Calculated properties

AuCu3-type In3Y (space group Pm-3m), at 4 GPa by PET-OMAD-S (machine-learned potential) → average volume per atom 22.4 A^3/atom [lab value: In3Y (Pm-3m) at ambient pressure: volume = 24.33 Å³/atom (diffraction)]
lithium metaborate (space group R32) by HSE06 → calculated direct gap Eg^dir 6.62 eV [lab value: LiBO2 (P21/c): optical gap = 7.56 eV (vacuum-UV transmission cutoff)]
cesium strontium iodide (space group Pm-3m) by r²SCAN → formation energy -1.88 eV/atom
ErCuP2 (space group Pnma) by r²SCAN → ρ_calc 7.34 g cm⁻³, ΔE vs. competing phases 15 meV atom⁻¹, total DOS at the Fermi energy 0.12 per eV per atom